Computed values

formula & symmetry & system & experiment & theory & remark & result \\
\hline
Fr$_2$LaAgBr$_6$ (francium lanthanum silver bromide) & Fm$\bar{3}$m & Cl atom occupying a Br lattice site (Cl$_\text{Br}$), 1/18 substitution & - & r2SCAN & - & computed largest gap near E$_F$ 3.726 eV; computed occupied-unoccupied gap 3.726 eV \\
ScZn2SbO6 & R3 & neutral O interstitial, 40-atom cell & - & MS1 & - & computed largest gap near E$_F$ 2.831 eV; computed occupied-unoccupied gap 2.831 eV \\
CsNa2SbSe4 & I-42m & neutral Sb-on-Na antisite, 32-atom cell & - & HSE06 & - & computed largest gap near E$_F$ 1.316 eV; computed occupied-unoccupied gap 0.800 eV \\
KSrBr$_3$ (potassium strontium bromide) & R$\bar{3}$ & - & - & r2SCAN & - & computed largest gap near E$_F$ 5.278 eV; computed occupied-unoccupied gap 5.278 eV \\
zinc cyanamide & C2 & Ca atom occupying a Zn lattice site (Ca$_\text{Zn}$), 1/8 substitution & undoped ZnCN2 (I-42d): band gap 4.32 eV (indirect gap) & DD-PBE0 & - & computed largest gap near E$_F$ 5.662 eV; computed occupied-unoccupied gap 5.662 eV \\
H2 I1 Rb1 Se1 & Pmma & - & - & DD-r2SCANH & - & computed largest gap near E$_F$ 6.169 eV; computed occupied-unoccupied gap 6.169 eV \\
Na2In2GeSe6 & Cc & - & band gap 2.47 eV (monoclinic) & r2SCAN & - & computed largest gap near E$_F$ 1.895 eV; computed occupied-unoccupied gap 1.895 eV \\
O1 Sb2 Sr2 Zn2 & P6$_3$/mmc & neutral Li in an interstitial position (Li$_\text{i}$), calculated in a cell of 42 atoms & - & HSE06 & - & computed largest gap near E$_F$ 1.092 eV; computed occupied-unoccupied gap 0.000 eV \\
Ge1 I2 La2 & - & Br atom occupying an I lattice site (Br$_\text{I}$) in a sheet, 1/14 substitution & - & r2SCAN & - & computed largest gap near E$_F$ 0.686 eV; computed occupied-unoccupied gap 0.686 eV \\
hafnium germanate & I4$_1$/a & Br atom occupying an O lattice site (Br$_\text{O}$), 1/16 substitution & - & HSE06 & - & computed largest gap near E$_F$ 2.662 eV; computed occupied-unoccupied gap 1.360 eV; total spin moment m$_s$ of the cell 1 μ_B; maximum site-projected spin moment 0.197 μ_B \\
Al2 C1 S1 & I$\bar{4}$2d & As atom occupying a S lattice site (As$_\text{S}$), 1/10 substitution & - & rVV10 & - & computed largest gap near E$_F$ 1.377 eV; computed occupied-unoccupied gap 0.000 eV \\
titanium orthosilicate & P$\bar{4}$2$_1$m & neutral Ti-on-Si antisite defect (Ti$_\text{Si}$), calculated in a cell of 48 atoms & - & HSE06 & - & computed largest gap near E$_F$ 3.304 eV; computed occupied-unoccupied gap 3.304 eV \\
O1 Sr2 Te1 & P4/nmm & neutral O self-interstitial (O$_\text{i}$), calculated in a cell of 32 atoms & - & HSE06 & - & computed largest gap near E$_F$ 2.571 eV; computed occupied-unoccupied gap 2.571 eV \\
wurtzite-derived Zn$_2$PN$_3$ & - & As atom occupying a P lattice site (As$_\text{P}$), 1/6 substitution & undoped Zn2PN3 (Cmc21): band gap 3.7 eV (powder, diffuse reflectance) & GW (G0W0@r2SCAN) & - & computed largest gap near E$_F$ 4.065 eV; computed occupied-unoccupied gap 4.065 eV \\
Li2BaSiSSe3 & Cm & As substituting for S, 1 in 8 & - & HSE06 & - & computed largest gap near E$_F$ 1.522 eV; computed occupied-unoccupied gap 1.023 eV; total spin moment m$_s$ of the cell 1 μ_B; maximum site-projected spin moment 0.348 μ_B \\
Al1 O2 S1 Y1 & P4mm & neutral vacancy on the S sublattice (V$_\text{S}$), calculated in a cell of 40 atoms & - & PBEsol & - & computed largest gap near E$_F$ 1.725 eV; computed occupied-unoccupied gap 1.725 eV \\
chalcopyrite silver aluminium selenide & I$\bar{4}$2d & - & band gap 2.55 eV & DD-r2SCANH & - & computed largest gap near E$_F$ 2.775 eV; computed occupied-unoccupied gap 2.775 eV \\
CdZn$_6$O$_7$ (cadmium zinc oxide) & Imm2 & Al atom occupying a Zn lattice site (Al$_\text{Zn}$) (site 3 of 3), 1/12 substitution & - & r2SCAN & - & computed largest gap near E$_F$ 0.690 eV; computed occupied-unoccupied gap 0.000 eV \\
magnesium aluminate spinel & Fd$\bar{3}$m & Bi atom occupying a Mg lattice site (Bi$_\text{Mg}$), 1/8 substitution & - & TASK & - & computed largest gap near E$_F$ 4.513 eV; computed occupied-unoccupied gap 0.000 eV \\
WMo2S3Se3 & P3m1 & Bi substituting for Se (site 2 of 3), 1 in 12 & - & HSE06+D3(BJ) & - & computed largest gap near E$_F$ 0.733 eV; computed occupied-unoccupied gap 0.000 eV \\
Ag1 Ge1 O5 Ta1 & C2/c & Pt atom occupying an Ag lattice site (Pt$_\text{Ag}$), 1/4 substitution & - & DD-RSH-CAM & - & computed largest gap near E$_F$ 3.338 eV; computed occupied-unoccupied gap 3.338 eV; total spin moment m$_s$ of the cell 1 μ_B; maximum site-projected spin moment 0.748 μ_B \\
Al3 As1 P1 Sb1 & P1 & Zn atom occupying an Al lattice site (Zn$_\text{Al}$) (site 6 of 6), 1/24 substitution & - & HSE06 & - & computed largest gap near E$_F$ 0.903 eV; computed occupied-unoccupied gap 0.000 eV \\
CaMnF6 & Fm-3m & Sb substituting for Ca, 1 in 4 & - & GW (G0W0@HSE06) & - & computed largest gap near E$_F$ 7.465 eV; computed occupied-unoccupied gap 7.465 eV \\
Al$_{3}$GaInSb$_{5}$ & Imm2 & - & - & HSE06 & - & computed largest gap near E$_F$ 1.256 eV; computed occupied-unoccupied gap 1.256 eV \\
LiSc2TaO6 & R3 & neutral O vacancy (4-fold site), 70-atom cell & - & HSE06 & - & computed largest gap near E$_F$ 3.834 eV; computed occupied-unoccupied gap 2.124 eV \\
Cd3 S4 Te2 Zn3 & Cm & - & - & HSE06 & - & computed largest gap near E$_F$ 1.346 eV; computed occupied-unoccupied gap 1.346 eV \\
Hg1 S3 Se3 Zn5 & Pm & neutral S-on-Se antisite defect (S$_\text{Se}$) (site 3 of 3), calculated in a cell of 24 atoms & - & HSEsol & - & computed largest gap near E$_F$ 1.994 eV; computed occupied-unoccupied gap 1.994 eV \\
Ag$_3$AuSe$_2$ (silver gold selenide) & I4$_1$32 & P atom occupying a Se lattice site (P$_\text{Se}$), 1/8 substitution & undoped Ag3AuSe2 (I4132): band gap 0.9 eV (powder, diffuse reflectance) & HSE06 & - & computed largest gap near E$_F$ 0.626 eV; computed occupied-unoccupied gap 0.000 eV \\
O6 Se2 Ti1 & R3 & vanadium atom occupying a Ti lattice site, 1/4 substitution & - & HSE06+D3(BJ) & doubtful & computed largest gap near E$_F$ 2.750 eV \\
TeO3 & R-3c & - & band gap 3.25 eV (VF3-type rhombohedral (phase I, beta-TeO3), powder) & TPSS & - & computed largest gap near E$_F$ 1.615 eV; computed occupied-unoccupied gap 1.615 eV \\
Br1 Cl1 Fr1 I1 & R3m & - & - & HSE06 & - & computed largest gap near E$_F$ 3.148 eV; computed occupied-unoccupied gap 3.148 eV \\
Al2 In2 N1 P3 & Pmm2 & As atom occupying a P lattice site (As$_\text{P}$) (site 1 of 2), 1/12 substitution & - & r2SCAN+D3(BJ) & - & computed largest gap near E$_F$ 0.467 eV; computed occupied-unoccupied gap 0.467 eV \\